Simulation summary

Compound	Space group	System	Theory	Emission energy Eem of Mn²⁺ [eV]
Mg4ZnO5	I4/m	-	a hybrid's calculation of manganese's light (HSE06 ΔSCF on r2SCAN+U's structure, scaled to measurement)	1.661
strontium tungsten oxide (SrWO4)	I4_1/amd	-	a hybrid's calculation of manganese's light (HSE06 ΔSCF on r2SCAN+U's structure, scaled to measurement)	2.31
CaTeO3	Pnma	-	a hybrid's calculation of manganese's light (HSE06 ΔSCF on r2SCAN+U's structure, scaled to measurement)	1.91
Ca4Al6O13	I-43m	ion: Mn2+, site: Al	a hybrid's calculation of manganese's light (HSE06 ΔSCF on r2SCAN+U's structure, scaled to measurement)	2.227